{"compound": "roquesite (CuInS2)", "experimental value": "volume = 21.04 Å³/atom (diffraction), density = 4.75 g/cm³ (chalcopyrite), bulk modulus = 75 GPa", "method": "r2SCAN", "equilibrium volume at room temperature [Å³ per atom]": 21.43, "theoretical density at a temperature of 300 K [g cm⁻³]": 4.70, "B_static [GPa]": 74, "volumetric elastic modulus at 0 K [GPa]": 72, "volumetric elastic modulus at room temperature [GPa]": 70, "isobaric heat capacity at room temperature [J/(mol K)]": 92.4}
{"compound": "MgZn7O8", "space_group": "P3m1", "method": "r2SCAN", "equilibrium volume at room temperature [Å³ per atom]": 11.91, "theoretical density at a temperature of 300 K [g cm⁻³]": 5.32, "B_static [GPa]": 146, "volumetric elastic modulus at 0 K [GPa]": 143, "volumetric elastic modulus at room temperature [GPa]": 142, "isobaric heat capacity at room temperature [J/(mol K)]": 318}
{"compound": "zinc-blende GaN", "space_group": "F-43m", "experimental value": "density = 6.095 g/cm³ (zincblende); GaN (P63mc): volume = 11.52 Å³/atom (diffraction); GaN (wurtzite, P63mc): bulk modulus = 204 GPa, heat capacity = 36.8 J/(mol K) (300 K)", "method": "r2SCAN", "equilibrium volume at room temperature [Å³ per atom]": 11.47, "theoretical density at a temperature of 300 K [g cm⁻³]": 6.06, "B_static [GPa]": 197, "volumetric elastic modulus at 0 K [GPa]": 192, "volumetric elastic modulus at room temperature [GPa]": 191, "isobaric heat capacity at room temperature [J/(mol K)]": 35.2}
{"compound": "rhombohedral Ba2Zr7O16", "space_group": "R-3, no. 148", "method": "r2SCAN", "equilibrium volume at room temperature [Å³ per atom]": 13.32, "theoretical density at a temperature of 300 K [g cm⁻³]": 5.83, "B_static [GPa]": 186, "volumetric elastic modulus at 0 K [GPa]": 182, "volumetric elastic modulus at room temperature [GPa]": 179, "isobaric heat capacity at room temperature [J/(mol K)]": 497}
{"compound": "SrSi2O5", "space_group": "Cmce", "method": "r2SCAN", "equilibrium volume at room temperature [Å³ per atom]": 10.39, "theoretical density at a temperature of 300 K [g cm⁻³]": 4.47, "B_static [GPa]": 128, "volumetric elastic modulus at 0 K [GPa]": 121, "volumetric elastic modulus at room temperature [GPa]": 116, "isobaric heat capacity at room temperature [J/(mol K)]": 131.2}
{"compound": "CrVO4-III", "experimental value": "volume = 11.38 Å³/atom (diffraction), bulk modulus = 63 GPa (CrVO4-type)", "method": "r2SCAN+U", "equilibrium volume at room temperature [Å³ per atom]": 11.61, "theoretical density at a temperature of 300 K [g cm⁻³]": 3.98, "B_static [GPa]": 103, "volumetric elastic modulus at 0 K [GPa]": 101, "volumetric elastic modulus at room temperature [GPa]": 101, "isobaric heat capacity at room temperature [J/(mol K)]": 105.6}
{"compound": "FeB-type HfSi", "experimental value": "volume = 16.97 Å³/atom (diffraction), density = 10.27 g/cm³ (FeB type)", "method": "r2SCAN", "equilibrium volume at room temperature [Å³ per atom]": 17.07, "theoretical density at a temperature of 300 K [g cm⁻³]": 10.05, "B_static [GPa]": 158, "volumetric elastic modulus at 0 K [GPa]": 156, "volumetric elastic modulus at room temperature [GPa]": 154, "isobaric heat capacity at room temperature [J/(mol K)]": 44.8}
{"compound": "orthorhombic MnB4", "space_group": "Pnnm, no. 58", "experimental value": "MnB4 (C2/m): volume = 7.33 Å³/atom (diffraction), density = 4.45 g/cm³ (X-ray density); MnB4 (monoclinic, Peierls-distorted, P21/c): bulk modulus = 254 GPa (synchrotron powder X-ray diffraction in diamond anvil cell)", "method": "r2SCAN", "equilibrium volume at room temperature [Å³ per atom]": 7.29, "theoretical density at a temperature of 300 K [g cm⁻³]": 4.47, "B_static [GPa]": 272, "volumetric elastic modulus at 0 K [GPa]": 262, "volumetric elastic modulus at room temperature [GPa]": 260, "isobaric heat capacity at room temperature [J/(mol K)]": 71.0}
{"compound": "4H-Ge", "experimental value": "Ge (Fd-3m): volume = 22.64 Å³/atom (298 K, diffraction), density = 5.36 g/cm³ (298 K); Ge (diamond structure, Fd-3m): heat capacity = 23.38 J/(mol K) (300 K); Ge (diamond, Fd-3m): bulk modulus = 77.2 GPa (298 K)", "method": "r2SCAN", "equilibrium volume at room temperature [Å³ per atom]": 22.98, "theoretical density at a temperature of 300 K [g cm⁻³]": 5.25, "B_static [GPa]": 71, "volumetric elastic modulus at 0 K [GPa]": 70, "volumetric elastic modulus at room temperature [GPa]": 69, "isobaric heat capacity at room temperature [J/(mol K)]": 23.2}
{"compound": "LaCoIn5", "space_group": "P4/mmm", "method": "r2SCAN", "equilibrium volume at room temperature [Å³ per atom]": 23.94, "theoretical density at a temperature of 300 K [g cm⁻³]": 7.65, "B_static [GPa]": 63, "volumetric elastic modulus at 0 K [GPa]": 62, "volumetric elastic modulus at room temperature [GPa]": 59, "isobaric heat capacity at room temperature [J/(mol K)]": 177.8}
{"compound": "AlB2-type MnB2", "experimental value": "volume = 7.93 Å³/atom (diffraction), density = 5.3 g/cm³ (hexagonal, 298 K), bulk modulus = 169.9 GPa (powder, X-ray diffraction in a diamond anvil cell), heat capacity = 53.6 J/(mol K) (hexagonal, 298.15 K)", "method": "r2SCAN", "equilibrium volume at room temperature [Å³ per atom]": 7.99, "theoretical density at a temperature of 300 K [g cm⁻³]": 5.30, "B_static [GPa]": 184, "volumetric elastic modulus at 0 K [GPa]": 177, "volumetric elastic modulus at room temperature [GPa]": 174, "isobaric heat capacity at room temperature [J/(mol K)]": 48.9}
{"compound": "Rh2Al5", "space_group": "P63/mmc", "method": "r2SCAN", "equilibrium volume at room temperature [Å³ per atom]": 15.27, "theoretical density at a temperature of 300 K [g cm⁻³]": 5.29, "B_static [GPa]": 142, "volumetric elastic modulus at 0 K [GPa]": 139, "volumetric elastic modulus at room temperature [GPa]": 136, "isobaric heat capacity at room temperature [J/(mol K)]": 156.8}